First-principles data

According to r2SCAN+rVV10, CuTcBr6 (C2/m, monoclinic) has an electron mass within layers of 9.8 m_e, an electron density of states mass of 9.7 m_e, an effective density of conduction states at 300 K of 7.6e+20 per cm³, a distance to the next conduction band of its spin of 0.00 eV, a hole mass of 2.7 m_e and a hole mass within layers of 1.9 m_e.
According to hybrid DFT (HSE06), YNi2SbO6 (R3, rhombohedral) has a computed least direct gap of 4.32 eV and a computed band gap with spin-orbit coupling of 4.22 eV.
According to DFT (r2SCAN), perovskite-type SmRh3B has a permittivity at 633 nm (ε1) of 14 and a permittivity at 633 nm (ε2) of 28.
At the DFT (r2SCAN) level, BaNd2CoS5 (I4/mcm, tetragonal) shows a rms displacement at 298 K (Ba, c) of 0.108 Å, a rms displacement at 298 K (Ba, perpendicular to c) of 0.109 Å, a rms displacement at 298 K (Nd, c) of 0.089 Å, a rms displacement at 298 K (Nd, perpendicular to c) of 0.082 Å, a rms displacement at 298 K (Co, c) of 0.074 Å and a rms displacement at 298 K (Co, perpendicular to c) of 0.096 Å.
According to a dielectric-dependent hybrid with spin–orbit coupling, a BaxSr1−xHfO3 (x = 0.5)/BaSnxGe1−xO3 (x = 0.75) heterostructure on Ba0.5Sr0.5HfO3(001) (remark: this method failed a lab check: barrier for electrons) has an electron barrier from the first layer into the second of -3.541 eV.
At the DFT (r2SCAN) level, MgPdCuAu (Pmmm, orthorhombic) shows a reflectance (450 nm) of 54 %, a reflectance (550 nm) of 61 %, a reflectance (633 nm) of 70 % and a reflectance (650 nm) of 71 %.
At the DFT (r2SCAN) level, Hf2Zr2Ni2In5 (P2/m) shows an interband ε2 (3 eV) of 17 and an interband ε2 (5 eV) of 10.
At the TPSS level, Al_Hg in ordered Cd0.75Hg0.25S (P-43m, cubic) (1 of 4 replaced) (remark: doubtful: it includes the strain energy of another functional's geometry) shows a substitution energy of -1.62 eV.
According to HSEsol, Na19Ag4InGe8Se28 (P-1, triclinic) has a computed band gap with spin-orbit coupling of 1.64 eV, a density of 4.11 g/cm³ and an energy above competing phases of 23 meV/atom.
According to DFT (r2SCAN), TaCoGe (F-43m, cubic) has a mean electronic relative permittivity of 18.21, a long-wavelength refractive index (mean over directions) of 4.267 and a birefringence (extraordinary less ordinary index) of 0.000.
At the hybrid DFT (HSE06) level, anatase-type zirconia (I4_1/amd, tetragonal) shows a computed smallest direct gap of 5.756 eV. Experiment gives ZrO2 (monoclinic, P21/c) a smallest direct gap of 5.3 eV (electron energy loss spectroscopy).
At the DFT (r2SCAN) level, the (111) facet of ordered Sn0.5Ge0.125Si0.375 (P-43m, cubic) (remark: may be polar) shows a surface energy of 1.04 J/m2.
According to DFT (r2SCAN), La2Mg3Zn3Ge3 (P-62m, hexagonal) has a wavelength (dip in reflectance) of 420 nm and a reflectance (dip in reflectance) of 53 %.
At the r2SCAN+rVV10 level, ordered CaI0.5Br1.5 (R-3m, rhombohedral) shows an electron mass (in the ab plane) of 0.72 m_e and an electron mass (along c) of 0.76 m_e.
According to HISS, BaCdAg2Zn (F222) has a lowest optical phonon at the zone centre (negative if imaginary) of 48.09 cm⁻¹.
At the PET-MAD-S 1.6+D3(BJ) (machine-learned potential) level, Hf3Pt2S7Se3 (P3m1) shows a shear modulus (Hill average) of 28.21 GPa, a Young's modulus (Hill average) of 68.87 GPa, an elastic constant C11 of 143.0 GPa, an elastic constant C12 of 32.02 GPa, an elastic constant C13 of 13.37 GPa and an elastic constant C33 of 39.97 GPa.
According to DFT (r2SCAN), TaAu2 (Cmcm, orthorhombic) has a density of 18.47 g/cm³, an energy above competing phases of 57 meV/atom, a cohesive energy of 4.98 eV/atom and a states at Fermi level of 0.39 per eV per atom.
According to DFT (PBEsol), Si7C (P-4m2, tetragonal) (biaxial ε∥ = -0.8%, (110) plane) (remark: without LO-TO splitting) has a highest zone-center phonon frequency of 570 cm-1.
According to r2SCAN with spin–orbit coupling, electron transport in Cu2InGaS4 (I-42m, tetragonal) (remark: The undoped crystal's own electrons and holes change the coefficient by 10 μV/K or more up to 10¹⁸ per cm³ at 900 K, and the second set's often at heavier doping and lower temperature too. Those values hang on the gap, and on giving electrons and holes the same relaxation time. r2SCAN usually makes a gap too narrow. HSE06 gives these bands a gap of 1.42 eV) has a highest power factor over relaxation time (300 K) of 1.4 ×10¹⁰ W/(m K² s), a highest power factor over relaxation time (600 K) of 5.5 ×10¹⁰ W/(m K² s) and a highest power factor over relaxation time (900 K) of 14 ×10¹⁰ W/(m K² s).
According to PBEsol+DMFT, HfVS3Te (P3m1, trigonal) (biaxial ε∥ = +1.5%, (0001) plane) has a largest lasting moment of a d shell in the paramagnet of 1.276 μB, a largest instantaneous moment of a d shell of 2.141 μB and a mass enhancement of the quasiparticles of 2.360.
According to DFT (r2SCAN), Mg3Pd (Pmmn, orthorhombic) has a reflectance (450 nm) of 63 %, a reflectance (550 nm) of 70 %, a reflectance (633 nm) of 68 % and a reflectance (650 nm) of 68 %.
According to r2SCAN+D3(BJ), Hf3PtTe8 (P-3m1, trigonal) has a formation energy of -0.84 eV/atom.
According to DFT (r2SCAN), Ca3Ag2Ga2 (Pbcm) has a mean Bader basin volume (Ca) of 15.7 Å³, a mean Bader basin volume (Ag) of 29.1 Å³ and a mean Bader basin volume (Ga) of 31.9 Å³.
At the r2SCAN with HSE06 band edges level, H_i in Ba3AlF9 (Pnma, orthorhombic) shows a transition level above valence band (+1/-1) of 5.83 eV and a transition level below conduction band (+1/-1) of 3.12 eV.